First-principles data

Calculations on IrAl$_8$ (space group I4/mmm) with DFT (PBEsol) yield a volume of 15 Å³ per atom.
Experiment gives unstrained LaFeO3 (Pnma) a volume of 12.14 Å³/atom (275 K, diffraction). Calculations on rhombohedral LaFeO3 (space group R-3c) (-2% uniaxial strain along [11-20]) with r2SCAN meta-GGA yield a volume of 12 Å³ per atom.
Calculations on PtNi$_2$ (space group Cmcm) with HSE06 hybrid DFT yield a volume of 13 Å³ per atom.
With r2SCAN+rVV10, we obtain for V$_5$Ni (space group P2/m) a volume of 13 Å³ per atom.
Calculations on K4Br3Cl (space group Imm2) with r2SCAN meta-GGA yield a volume of 43 Å³ per atom.
Calculations on LiIrS$_2$ (space group R-3m) with DFT (PBEsol) yield a volume of 16 Å³ per atom.
Calculations on VPdAsO (space group P4/nmm) with r2SCAN meta-GGA yield a volume of 15 Å³ per atom.
With r2SCAN meta-GGA, we obtain for HgInPTe (space group R3m) a volume of 30 Å³ per atom.
With r2SCAN meta-GGA, we obtain for Ta$_3$PdCu (space group I4mm) a volume of 16 Å³ per atom.
Calculations on Co$_3$Si (space group Pm-3m) ((111) biaxial strain, ε = -0.75%) with SevenNet-l3i5 (machine-learned potential) yield a volume of 10 Å³ per atom.
Calculations on Hf$_2$Pd$_3$ (space group Cmcm) with r2SCAN meta-GGA yield a volume of 17 Å³ per atom.
Calculations on zinc-blende AlP (space group F-43m) with GFN1-xTB (tight binding) yield a volume of 21 Å³ per atom.
Calculations on CdIn$_2$Te$_2$Se$_2$ (space group P1) with r2SCAN+rVV10 yield a volume of 32 Å³ per atom.
With r2SCAN meta-GGA, we obtain for WTeS (space group F-43m) a volume of 23 Å³ per atom.
Calculations on Ca$_3$SnS$_4$ (space group P4/mmm) (under an applied pressure of 6 GPa) with BEEF-vdW yield a volume of 22 Å³ per atom.
Calculations on Ba$_6$As$_2$NS (space group P2$_1$/c) with r2SCAN+rVV10 yield a volume of 34 Å³ per atom.